DFT results

| compound | symmetry | case | theory | remark | result | measured |
|---|---|---|---|---|---|---|
| NbW3Se6Te2 | P-6m2 | - | rev-vdW-DF2 | doubtful: the average over energy may be far from the value at the Fermi level itself, and can even change the other way | density of states within about 0.4 eV of the Fermi energy 0.262 states/eV per atom | - |
| Li1 S8 | Cm | external pressure of 4.5 GPa | r2SCAN | - | maximum first-shell bond length around sulfur 1.891 angstrom; volume change -13.98 % | - |
| Fe3 O8 Rh1 Zn2 | R-3m | calculated at 600 K | r²SCAN+U | - | phonon frequency below which 50% of the heat is carried 65 cm⁻¹; phonon frequency below which 90% of the heat is carried 175 cm⁻¹ | - |
| TiTa(PO4)3 | R3c | - | r2SCAN | signs depend on the cell's orientation | electronic contribution to the Pockels coefficient r33 -0.22 pm/V; electronic contribution to the Pockels coefficient r22 0.25 pm/V; electronic contribution to the Pockels coefficient r13 0.24 pm/V; electronic contribution to the Pockels coefficient r51 0.25 pm/V | - |
| F1 Mn2 N1 | P-3m1 | - | r2SCAN | - | formation enthalpy -1.20 eV per atom | - |
| Cs2Te3 | Cmc21 | - | PBEsol | - | K0 15 GPa | - |
| RhPdSn | Pnma | - | r2SCAN | - | ħω_p (intraband, unscreened) 4.15 eV; unscreened plasma energy (minimum over polarisation directions) 3.73 eV; lowest plasmon frequency 19.03 eV; −ε1/ε2 at 633 nm 0.18; αs (opaque sample) 41 %; VLT (10 nm film) 28 % | - |
| Al1 Mn1 Sn1 | Pnma | biaxially strained by -1.6% in the (001) plane | optB88-vdW | - | calculated minimum vertical band gap 0.575 eV | - |
| SiGeSrOx glass (Si:Ge:Sr = 52:33:15) | - | - | r²SCAN with HSE06's shift | a learned potential made the glass | calculated optical band gap Eg from the Tauc plot 5.387 eV; n(633 nm) 1.570 | - |
| C1 Mg1 N2 | R-3m | uniaxially strained by +3% along [0001] | PET-MAD-S 1.6 (machine-learned potential) | - | orientation-averaged phonon thermal conductivity at 300 K 22.85 W m-1 K-1; κ_lat ⊥ c at 300 K 20.61 W m-1 K-1; κph ∥ c at 300 K 27.35 W m-1 K-1; mean κ_lat of the monoisotopic crystal at T = 300 K 23.75 W m-1 K-1 | - |
| Bi2 Sb1 Se3 | P-3m1 | - | r²SCAN+rVV10 | - | αs (opaque sample) 51 %; VLT (10 nm film) 16 %; hyperbolic bandwidth 0.00 eV; ⟨ε2^inter⟩ (800–2500 nm) 8.5 | - |
| Hg5 Mg2 S7 | R3m | +3% shear deformation between [0001] and [1-100] | r2SCAN | - | frequency of the lowest Γ-point optical mode (negative values denote imaginary frequencies) 15.27 cm⁻¹ | - |
| O2 Sn1 | I-4 | - | HSE06+BSE | - | lowest direct exciton binding energy 1.118 eV; excitation energy of the lowest-lying bright excitonic state 3.050 eV; refractive index n at 589 nm with electron-hole interaction 1.849 | O2 Sn1 (P42/mnm): exciton binding = 0.03 eV (from the exciton spectra), refractive index = 2 (mean index) |
| Ga1 In12 Sn3 | P4/mmm | - | r2SCAN | - | colour parameter L* 95; a* coordinate in CIELAB color space 0.00; color parameter b* 0.00; colour coordinate C* (CIELAB) 0.00 | - |
| As2 Fe1 K3 O6 | P-3m1 | - | r²SCAN+U | - | formation enthalpy -1.74 eV per atom | - |
| Au2 F8 Mn1 | P-1 | - | HSE06 | - | magnitude of the largest Mn magnetic moment within atomic spheres 3.19 μB; magnitude of the largest Au magnetic moment within atomic spheres 0.29 μB | - |